Reported measurements

- MgCr2O4 (I41/amd, Z = 4, diffraction): unit cell volume (experimental) 288.7 Å³
- RbNiF3 (hexagonal, P63/mmc, Z = 6, 298 K): unit cell volume (experimental) 423.1 Å³
- CuO (C2/c, Z = 4, diffraction): unit cell volume (experimental) 78.8 Å³
- CoF3 (R-3c, hexagonal axes, Z = 6): unit cell volume (experimental) 296 Å³
- Ba2ZnUO6 (Fm-3m, Z = 4, experimental value quoted from Galasso): unit cell volume (experimental) 592.1 Å³
- Si2N3H (Cmc21, 24 atoms per cell): unit cell volume (experimental) 239.7 Å³
- SiO2 (P63/mmc, 12 atoms per cell, diffraction): unit cell volume (experimental) 182.8 Å³
- Cs2TeO3 (P321, Z = 2): unit cell volume (experimental) 318.3 Å³
- Ca2SiO4 (P21/c, Z = 4, diffraction): unit cell volume (experimental) 345.2 Å³
- Cs2AlF5 (Pmn21, Z = 6, 295 K, diffraction): unit cell volume (experimental) 925.7 Å³
- Rb2LiGaF6 (12L elpasolite, Cs2NaCrF6 type, R-3m, hexagonal axes, 60 atoms per cell): unit cell volume (experimental) 850.2 Å³
- Gd3Cu4Sn4 (Immm, 22 atoms per cell, powder diffraction): unit cell volume (experimental) 457.7 Å³
- Nb3Os (Pm-3n, Z = 2, experimental value quoted from earlier compilations): unit cell volume (experimental) 135.8 Å³
- Co3S4 (D7_2, Fd-3m, 56 atoms per cell): unit cell volume (experimental) 825.3 Å³
- Ag3AsO4 (P-43n, 16 atoms per cell, diffraction): unit cell volume (experimental) 228.9 Å³
- Ho2TeO2 (I4/mmm, Z = 2, powder X-ray diffraction): unit cell volume (experimental) 189 Å³
- NbPSe (Immm, 12 atoms per cell, diffraction): unit cell volume (experimental) 205.8 Å³
- B11H6NO18 (C2/c, Z = 4, 296 K, diffraction): unit cell volume (experimental) 1491 Å³
- Te (P3121, 3 atoms per cell, 298 K): unit cell volume (experimental) 101.7 Å³
- MnF3 (C2/c, Z = 4, diffraction): unit cell volume (experimental) 200.8 Å³
- Cu3Pd (Pm-3m, Z = 1, diffraction): unit cell volume (experimental) 50.24 Å³
- Co9Se8 (Co9S8 type, Fm-3m, 68 atoms per cell): unit cell volume (experimental) 1135 Å³
- Nb3Pb (Pm-3n, Z = 2, diffraction): unit cell volume (experimental) 151.7 Å³
- Hg2SiTe4 (I-4, Z = 2, 293 K, powder X-ray diffraction): unit cell volume (experimental) 439.2 Å³
- B5Pb2BrO9 (Pnn2, 68 atoms per cell, 293 K, diffraction): unit cell volume (experimental) 860.9 Å³
- CeCO3F (P-62c, Z = 6, diffraction): unit cell volume (experimental) 428.3 Å³
- ErPdBi (F-43m, Z = 4, 300 K, powder X-ray diffraction): unit cell volume (experimental) 286.9 Å³
- TaCr2 (C14, P63/mmc, Z = 4): unit cell volume (experimental) 169.9 Å³
- Cu3Au (Pm-3m, 4 atoms per cell, diffraction): unit cell volume (experimental) 52.65 Å³
- LiCaFeF6 (P-31c, 18 atoms per cell, powder X-ray diffraction): unit cell volume (experimental) 222.3 Å³
- C4H2N (Pmn21, 28 atoms per cell, 295 K, diffraction): unit cell volume (experimental) 340.8 Å³
- BaTiO3 (tetragonal perovskite, P4mm, Z = 1, powder XRD): unit cell volume (experimental) 64.61 Å³